Simulation summary

## vacancy-ordered double perovskite rubidium hexabromotellurate [Fm-3m, no. 225]
PBEsol results
bulk modulus: 13 GPa
observed: bulk modulus 15.2 GPa (by x-ray diffraction under pressure, on a powder)

## Na₂HgHfF₈ (sodium mercury hafnium fluoride) [P222, no. 16]
r2SCAN results
density: 6.14 g/cm³
cohesive energy: 4.45 eV/atom